[MACE-MPA-0 (machine-learned potential)] Ba2RuNbO6 in P4/mmm: V/N = 14.0 Å^3/atom
[PET-OMat-S (machine-learned potential)] half-Heusler TiNiGe: V/N = 15.1 Å^3/atom
[r2SCAN+rVV10] PNO₅ in Pnma: V/N = 12.1 Å^3/atom
[PBEsol] 2H-ZnSe: V/N = 22.3 Å^3/atom [experiment: volume 22.39 Å³/atom (diffraction)]
[r2SCAN] NaLu₃O₅ in C2/m: V/N = 14.2 Å^3/atom
[r2SCAN] Ti2N2S in P-3m1: V/N = 12.1 Å^3/atom
[PBE] AlTiC₂ in R-3m: V/N = 10.0 Å^3/atom
[optB86b-vdW] Te₄I₃Cl in Pm: V/N = 35.4 Å^3/atom
[r2SCAN] Cs₄BeAs₂ in R-3m: V/N = 43.5 Å^3/atom
[r2SCAN] TiNb2O7 in C2/m: V/N = 13.4 Å^3/atom
[BLYP] B2 IrAl in Pm-3m: V/N = 14.4 Å^3/atom
[r2SCAN] Pt in Fm-3m: V/N = 15.3 Å^3/atom [experiment: volume 15.09 Å³/atom (diffraction)]
[r2SCAN] TaBe4C3 in R-3m: V/N = 7.8 Å^3/atom
[optB86b-vdW] AcHCl2 in P63/mmc: V/N = 24.3 Å^3/atom
[r2SCAN] Lu₆YOs₃ in P4mm: V/N = 24.0 Å^3/atom
[r2SCAN+rVV10] K₂Na(BF₄)₃ in C2: V/N = 14.9 Å^3/atom
[r2SCAN+rVV10] ScI₂ in P-3m1: V/N = 33.1 Å^3/atom
[r2SCAN+D4] MoTeS in F-43m: V/N = 22.4 Å^3/atom
[r2SCAN] LaIrSi₃ in I4mm: V/N = 18.1 Å^3/atom [experiment: volume 18.04 Å³/atom (diffraction)]
[PBE] TbBe₂H₂ in P-3m1: V/N = 10.5 Å^3/atom
[PBEsol] Ta₂MoCN₂ in Amm2: V/N = 11.2 Å^3/atom
[rev-vdW-DF2] graphite (C) in P6₃/mmc, under 4 GPa: V/N = 8.1 Å^3/atom [experiment: C (P63/mmc) at ambient pressure: volume 8.82 Å³/atom (diffraction)]
[r2SCAN] PdZr₂SeS₃ in Pm: V/N = 21.6 Å^3/atom
[r2SCAN+rVV10] SnS₂ in I4₁/amd: V/N = 24.6 Å^3/atom
[r2SCAN] β-SnF₂ in P2₁2₁2₁: V/N = 18.3 Å^3/atom [experiment: volume 18.11 Å³/atom (diffraction)]
[r2SCAN] CsAgCl3 in I4/mmm: V/N = 27.8 Å^3/atom [experiment: volume 28.23 Å³/atom (diffraction)]
[r2SCAN+D4] wurtzite AlN in P63mc: V/N = 10.3 Å^3/atom [experiment: volume 10.43 Å³/atom (diffraction)]
[HSE06] NaBa₂OsO₆ in Fm-3m: V/N = 14.2 Å^3/atom [experiment: volume 14.23 Å³/atom (diffraction)]
[r2SCAN] HfIr₂B₂ in Fddd: V/N = 13.6 Å^3/atom
[r2SCAN] TaV₂B₄ in Immm: V/N = 9.1 Å^3/atom
[r2SCAN] niningerite (MgS), under uniaxial strain of +2% in the [001] direction: V/N = 17.7 Å^3/atom [experiment: unstrained MgS (Fm-3m): volume 17.61 Å³/atom (diffraction)]
[r2SCAN] LiAu₃Bi₂ in R-3m: V/N = 21.1 Å^3/atom